Values from experiment

[measured] NaLuS2 (R-3m, hexagonal axes, Z = 3, 293 K, diffraction): volume of the conventional unit cell = 257.9 Å³, or 21.49 Å³ per atom
[measured] Ho2Mn2O7 (Fd-3m, Z = 8, 295 K, neutron powder diffraction): volume of the conventional unit cell = 972.4 Å³, or 11.05 Å³ per atom
[measured] CsAuCl3 (I4/mmm, Z = 4, diffraction): volume of the conventional unit cell = 609.8 Å³, or 30.49 Å³ per atom